When PbK2SeTe(010) surface (P21/m) (thickness t = 13.5 Å) is calculated with TASK, the surface electron affinity χ is 1.98 eV.

When a neutral hydrogen interstitial defect (H(i)) in fluorite-type barium fluoride (24-atom host supercell, Ba-rich regime) is calculated with r²SCAN+D4, the defect formation energy is 2.20 eV.

When InAgBa (C2/m) is calculated with DFT (r2SCAN), the stiffness matrix element C44 is 10.4 GPa, the stiffness matrix element C55 is 14.2 GPa, the stiffness matrix element C66 is 10.5 GPa, the stiffness matrix element C15 is 2.6 GPa, the stiffness matrix element C25 is 4.8 GPa and the stiffness matrix element C35 is -9.0 GPa.

We ran DFT (r2SCAN) on ZnPd5S (P4/mmm) and found that its ρ(300 K) is 39.0 μΩ-cm.

When Mo8Eu4SrCs3O32 (F222) is calculated with DFT (r2SCAN) (remark: the magnetic order is undecided), the net magnetic moment μ is 0.52 μB/atom.

We ran vdW-DF2 on C14 Mn2Nb and found that its ΔEf is -0.16 eV per atom. As measured, it has a formation enthalpy of -45.2 kJ/mol, or -0.156 eV per atom (at 298 K, by drop calorimetry).

When AlZnPd6 (Cmmm) is calculated with DFT (r2SCAN), the shear modulus μ is 47.3 GPa, the Young's modulus is 130 GPa, the Poisson coefficient is 0.37, the D_calc is 10.4 g/cm^3, the bulk modulus is 169 GPa and the Ranganathan–Ostoja-Starzewski anisotropy index is 1.2.

We ran DFT (r2SCAN) on lithium tungstate-I and found that its electron effective mass in the ab plane is 36 mₑ and its c-axis electron effective mass is 19 mₑ.

We ran DFT (r2SCAN) on Th2CP (R-3m) and found that its Im ε_inter at ħω = 0.5 eV is 35, its Im ε_inter at ħω = 0.75 eV is 13, its Im ε_inter at ħω = 1 eV is 5.2, its Im ε_inter at ħω = 1.25 eV is 3.0, its Im ε_inter at ħω = 1.5 eV is 4.1 and its Im ε_inter at ħω = 2 eV is 8.6.

When a copper dopant on a zinc site (CuZn) in ZrCuSiAs-type ZnLaAsO (site fraction 1/8) is calculated with hybrid DFT (HSE06) (remark: doubtful: it includes the strain energy of another functional's geometry), the substitution energy E_sub is 0.70 eV.

We ran DFT (r2SCAN) on Al6Ga2Cu (Immm) and found that its volume-normalised absorption cross-section of a small spherical particle in water over 400–700 nm is 5.1 μm²/μm³ and its volume-normalised absorption cross-section of a small spherical particle in water over 700–1350 nm is 5.2 μm²/μm³.

When Ta3Mg5N8 (R-3m) is calculated with DFT (r2SCAN), the ΔEf is -1.30 eV per atom.

When hilgardite-1A (Ca2B5O9Cl·H2O) (P1) is calculated with DFT (r2SCAN), the refractive index for light polarized at θ = 42° from z and φ = 79° from x is 1.637, the refractive index for light polarized at θ = 48° from z and φ = −104° from x is 1.647 and the refractive index for light polarized at θ = 88° from z and φ = −13° from x is 1.684.

When Sn3KBr7 (C2/m) is calculated with r²SCAN+rVV10, the electron effective mass mn* (density of states) is 0.89 mₑ, the CB effective density of states at 300 K is 2.1e+19 cm^-3, the energy distance from the lowest conduction band to the next is 0.74 eV, the hole mass is 0.95 mₑ, the density of states effective mass of holes is 2.0 mₑ and the NV (300 K) is 7.1e+19 cm^-3.

We ran hybrid DFT (HSE06) on LaNi3PtGa6 (Amm2) and found that its DOS within ~0.4 eV of EF is 0.310 states/eV per atom and its mixing energy relative to LaPt4Ga6 and LaNi4Ga6 in the P-6m2 structure is -3.246 meV atom⁻¹.

When the (110) surface of C8H10Cl2MnN4O2 (C2/c) (ending in Cl over half a plane of H and H, from the bulk band edges) is calculated with hybrid DFT (HSE06), the surface ionization potential (IP) is 6.58 eV.

We ran DFT (r2SCAN) on HfLaBa2O6 (C2/m) (remark: has imaginary modes; without LO-TO splitting) and found that its ω_max(Γ) is 696 cm^-1.

We ran DFT (PBEsol) on AlRh2Mo (P4/mmm) and found that its θD from the mean sound velocity is 524.9 K.

We ran PBEsol+DMFT on NiHfSr2O6 (P4/mmm) (P4/mmm ordering, 67% unlike pairs) and found that its largest local d moment surviving at long times in the paramagnet is 0.072 μ_B and its highest instantaneous on-site magnetic moment of the d electrons is 1.196 μ_B.

When Al2Co (Fddd) is calculated with DFT (r2SCAN), the ΔEf is -0.34 eV per atom.

We ran DFT (r2SCAN) on rhombohedral LaFeO3 (R-3c) (-1% uniaxial strain along [11-20]) and found that its a-axis length is 5.610 Å, its lattice parameter c is 13.48 Å, its D_calc is 6.627 g/cm^3, its mean nearest-neighbor separation is 2.083 Å, its shortest bond length from La to its first coordination sphere is 2.393 Å and its longest La–X distance (X = first-shell neighbor) is 2.873 Å. Experimentally, unstrained LaFeO3 (orthorhombic, Pnma) has a density of 6.63 g/cm³.

We ran r²SCAN+D4 on Sb4Po4SeS(001) surface (P2/m) and found that its surface ionization potential (IP) is 4.58 eV.

When ZrLa3K3S8 (R-3m) is calculated with r²SCAN+rVV10, the ΔEf is -2.11 eV per atom.

We ran r²SCAN with HSE06 band edges on the amorphous hafnium oxide/Pb3Pt interface (remark: a learned potential made the glass; doubtful) and found that its ΦBp is 3.669 eV.

We ran DFT (r2SCAN) on In3Ir2Ca2 (C2/m) and found that its free-carrier plasma frequency is 3.60 eV, its RMS Fermi velocity is 4.97 ×10⁵ m/s, its bulk resistivity × electron mean free path is 20.2 ×10⁻¹⁶ Ω m², its smallest intraband plasma frequency is 2.61 eV, its ħω_p (max) is 4.42 eV and its resistivity–mean free path product along the best axis is 14.4 ×10⁻¹⁶ Ω m².

We ran hybrid DFT (HSE06) on Be4CuN3 (R-3m) and found that its calculated energy gap is 2.00 eV.

We ran PBEsol+D3 on the neutral cesium self-interstitial (Cs(i)) in Mg2KCsSb2 (P4mm) (24-atom host supercell, chemical potentials taken from the elemental phases) and found that its defect formation energy is 1.74 eV.

We ran r²SCAN+rVV10 on antiperovskite AlLa3C and found that its calculated energy gap is 0.00 eV.

We ran DFT (r2SCAN) on CoMnB2 (Amm2) and found that its saturation magnetisation μ_0M_s is 1.24 T and its Fermi-level spin polarization is -26 %. Experimentally, Co0.5Mn0.5B (alloy, Pnma) has a saturation moment per atom of 0.4245 μB (VSM).

We ran r²SCAN+rVV10 on amorphous silicon-boron-carbon-nitrogen (62 at.% Si, 22 at.% B, 10 at.% C and 6 at.% N, density 2.080 g/cm³) (remark: a learned potential made the glass) and found that its Young's modulus is 110.070 GPa, its mean nearest-neighbour bond distance is 2.096 Å, its energy of formation ΔEf is 0.270 eV per atom and its pressure (p) is -4.348 GPa.

When CdCN2 (R-3m) is calculated with DFT (r2SCAN), the net magnetic moment μ is 0.00 μB/atom.

When FeSbSe (P21/c) is calculated with DFT (r2SCAN), the pressure coefficient of the band gap dE_g/dP is 9.6 meV/GPa, the calculated slope of Eg versus the natural logarithm of volume is -1.12 eV, the calculated slope of the minimum direct gap vs. ln(V/V0) is -1.33 eV and the bulk modulus is 117 GPa.